Calculated properties

| crystal | space group | system | functional | result | measured |
|---|---|---|---|---|---|
| whewellite (CaC$_{2}$O$_{4}$·H$_{2}$O) | - | - | r²SCAN+rVV10 | volume 10.7 A^3/atom | volume = 10.98 Å³/atom (293 K, diffraction) |
| HgAu$_{4}$Ge$_{2}$S$_{7}$ | Cc, monoclinic | - | r²SCAN | volume 23.2 A^3/atom | - |
| chalcopyrite AgGaSe2 | I-42d | interstitial Se | HSE | trap level E$_{t}$ − E$_{v}$ (+1/0) 0.27 eV; trap depth E$_{c}$ − E$_{t}$ (+1/0) 1.13 eV | - |
| Mn$_{4}$InSnC$_{2}$ | P$\bar{6}$m2, hexagonal | - | r²SCAN | E$_{f}$ 0.01 eV atom⁻¹ | - |
| Sr2MgAl | P4/mmm | - | r²SCAN | absorptive part of the interband relative permittivity at 0.5 eV 76; absorptive part of the interband relative permittivity at 0.75 eV 49; absorptive part of the interband relative permittivity at 1 eV 21; absorptive part of the interband relative permittivity at 1.25 eV 13; absorptive part of the interband relative permittivity at 1.5 eV 13; absorptive part of the interband relative permittivity at 2 eV 12 | - |
| PdV2O6 | C2/c | at 300 K | r²SCAN | frequency below which phonons contribute 50% of κ$_{L}$ 63 cm-1; frequency below which phonons contribute 90% of κ$_{L}$ 325 cm-1 | - |
| HfTiSe3Te | Pm | sheet, 1 layer | rVV10 | cleaving energy 0.40 J m⁻² | - |
| Ti$_{2}$WGa | P4/mmm, tetragonal | - | r²SCAN | unscreened Drude plasma energy 4.21 eV; lowest principal unscreened plasma frequency 3.53 eV; energy of the lowest plasmon mode 19.47 eV; solar absorptance at zero transmittance 46 %; light transmittance τ$_{v}$ of a 10 nm layer 19 %; hyperbolic window width 0.00 eV | - |